Computed values

1. spessartine garnet Mn3Al2Si3O12: r²SCAN+U number of electrons in occupied 2p states per O atom 5.2, VBM-referenced center of mass of the occupied O 2p partial DOS -3.77 eV
2. KSbIF3 in P-1: DFT (r2SCAN) calculated bandgap energy 3.63 eV
3. monoclinic Mg2RhAu3Zn10 in No. 8: DFT (r2SCAN) calculated bandgap energy 0.00 eV
4. tetragonal AlPSe4 in No. 112: GW (G₀W₀@r²SCAN) calculated smallest direct band-gap energy E_g,dir 3.29 eV, quasiparticle residue at the top of the valence band 0.76, spectral weight of the quasiparticle peak at the CBM 0.78, bandgap calculated with spin–orbit coupling (SOC) 3.03 eV, calculated minimum direct band gap with spin-orbit coupling 3.25 eV
5. tetragonal EuClF in No. 129: DFT (r2SCAN) ω_max 365 1/cm, ω_LO,max at Γ 365 1/cm, average phonon frequency ⟨ω⟩ 171 1/cm, Debye characteristic temperature from the first moment of the phonon spectrum 328 K, width of the widest forbidden frequency range between phonon bands 0 1/cm, zero-point energy 31.8 meV per atom
6. orthorhombic Fe3(BO3)2 in No. 58: r²SCAN+U incompressibility 144 GPa
7. monoclinic AgInO(SeO4) in No. 15: r²SCAN + SOC (remark: The undoped crystal's own electrons and holes change the coefficient by 10 μV/K or more up to 10¹⁹ per cm³ at 900 K, and the second set's often at heavier doping and lower temperature too. Those values, of which some even have their sign reversed, hang on the gap, and on giving electrons and holes the same relaxation time. r2SCAN usually makes a gap too narrow. HSE06 gives these bands a gap of 2.26 eV) intrinsic σ/τ at 600 K 0.00034 ×10¹⁸ per Ω m s, intrinsic σ/τ at 900 K 0.020 ×10¹⁸ per Ω m s
8. hexagonal Ti4AlC3 in No. 194: DFT (r2SCAN) unscreened Drude plasma frequency ħω_p 3.01 eV, minimum unscreened ħω_p over polarizations 1.67 eV, lowest bulk plasmon energy 12.15 eV, solar absorptance α_s (opaque) 48 %, VLT (10 nm film) 24 %, bandwidth of hyperbolic dispersion 0.00 eV
9. pyrite-type GeN2 in No. 205: hybrid DFT (HSE06) calculated smallest direct band-gap energy E_g,dir 4.38 eV, bandgap calculated with spin–orbit coupling (SOC) 3.86 eV
10. Nb2RuSi2 in P4/mbm: DFT (r2SCAN) ΔE_f -0.66 eV/atom
11. Na2Si2O5 in P21/c, (001) surface, ending in Na over NaO, from the bulk band edges: hybrid DFT (HSE06) surface ionisation energy 6.09 eV
12. cubic BaMgIn2 in No. 225: DFT-PBEsol lowest optical-branch frequency at the BZ center (negative for an imaginary mode) 71.49 1/cm
13. NbBO4(100) (I41/amd)/KH(110) (Fm-3m) junction: r²SCAN+rVV10 work of interfacial separation 1.37 J/m2, shortest interatomic distance across the interface 1.84 Å, interfacial dipole shift 3.72 eV
14. C8H13BaCoNO10 in P-1: r²SCAN+U+rVV10 electron effective mass m_e* at 11° from c 7.1 m0, effective electron mass along a direction 18° from [010] 19 m0
15. orthorhombic HgP2 in No. 33: DFT (r2SCAN) Raman shift of the strongest line 440 1/cm, area percentage of the strongest Raman peak 15, Raman efficiency dS/dΩ of the most intense line 1600 ×10⁻⁹ per cm per sr, sum of the scattering efficiencies of all Raman lines 11000 ×10⁻⁹ per cm per sr, mean ε_∞ 11.65
16. triclinic TlBaFe2Br8 in No. 1: r²SCAN+U+rVV10 shifted to the HSE06 gap calculated offset of the absorption onset above the band gap 0.04 eV, lowest photon energy with direct absorption coefficient α_dir ≥ 10 μm⁻¹ 3.15 eV, α_direct at λ = 589 nm 0.71 per μm, photovoltaic efficiency limit of a 0.5 μm film from direct optical transitions 20.0 %
17. cubic BaAuGa in No. 198: r²SCAN + SOC (remark: The undoped crystal's own electrons and holes change the coefficient by 10 μV/K or more up to 10²¹ per cm³ at 300 K, up to 10²¹ at 600 K and up to 10²¹ at 900 K, and the second set's often at heavier doping and lower temperature too. Those values hang on the overlap, and on giving electrons and holes the same relaxation time. r2SCAN can close a real gap. HSE06 gives these bands no gap) intrinsic carrier conc. (T = 300 K) 6.9e+20 per cm³, intrinsic carrier conc. (T = 600 K) 7.4e+20 per cm³, intrinsic carrier conc. (T = 900 K) 8.3e+20 per cm³
18. triclinic Ba3Sb2O6 in No. 2: DFT (r2SCAN) C45 -0.1 GPa, C46 0.5 GPa, C56 -3.9 GPa
19. NaLi6TaO6 in R-3m: r²SCAN shifted to the HSE06 gap lowest photon energy with direct absorption coefficient α_dir ≥ 1 μm⁻¹ 5.77 eV, calculated offset of the absorption onset above the band gap 0.27 eV, lowest photon energy with direct absorption coefficient α_dir ≥ 10 μm⁻¹ 6.38 eV, α_direct at λ = 589 nm 0.00 per μm, photovoltaic efficiency limit of a 0.5 μm film from direct optical transitions 0.0 %
20. trigonal RbMo(SO4)2 in No. 147, temp. 300 K: r²SCAN+U median group velocity v_g of the heat carriers in the direction of maximum thermal conductivity 1.8 km s⁻¹, median phonon scattering time for heat-carrying modes in the direction of best heat conduction 2.2 ps
21. hexagonal CeRh3B2 in No. 191: DFT (r2SCAN) (remark: the magnetic order is undecided) maximum atomic magnetic moment μ_max 0.89 μB, μ_0M_s 0.14 T, absolute value of the spin polarization at E_F 7 %, FM stabilisation energy against the most favourable competing order 1 meV per magnetic atom [lab value: ordered moment = 0.56 μB (CeCo3B2 type, for Ce, localized Ce 4f contribution only, polarized neutron diffraction), saturation moment per atom = 0.06333 μB (4.2 K, magnetization)]
22. monoclinic Eu2TiF8 in No. 12: DFT (r2SCAN) μ_0M_s 1.01 T, spin polarisation at the Fermi level 100 %
23. rhombohedral Ca2Y2Pd3 in No. 166: DFT (r2SCAN) ε_2^inter(3 eV) 5.0, ε_2^inter(5 eV) 5.9
24. α-Bi2Sn2O7 in No. 9: DFT (r2SCAN) C46 -4.1 GPa
25. orthorhombic PtInAl in No. 62: DFT (r2SCAN) volume per atom 17.7 Å³/atom
26. monoclinic Pt2Pd2Ni5 in No. 12, (100)-oriented surface, film 10.4 angstroms in thickness: HISS vacuum work function 4.46 eV
27. tetragonal Y2LuAlO in No. 123, at a pressure of 10 GPa: hybrid DFT (HSE06) electronic DOS in a window of about ±0.2 eV centered on the Fermi energy 0.465 states/eV per atom
28. Heusler-type Mn3Si, under uniaxial strain of -2.4% in the [001] direction: DFT (r2SCAN) (remark: doubtful) lowest optical-branch frequency at the BZ center (negative for an imaginary mode) 278.0 1/cm
29. Ag2TeSe4 in Pbam: r²SCAN+rVV10 small-sphere absorption in water over the 400–700 nm range 21 μm²/μm³, small-sphere absorption in water over the 700–1350 nm range 6.6 μm²/μm³
30. tetragonal ScHfFeCo in No. 99: DFT (r2SCAN) density 9.14 g cm⁻³
31. Tl5BiSe4 in C2/m: r²SCAN+rVV10 shifted to the HSE06 gap refractive index at 589 nm for light polarized almost perpendicular to the bc plane 4.74, refractive index (589 nm, 8° from c) 4.97, n_b(589 nm) 5.10
32. NiAs-type TiAs: DFT (r2SCAN) a-axis resistivity at 300 K 48 μΩ-cm, c-axis resistivity at 300 K 21 μΩ-cm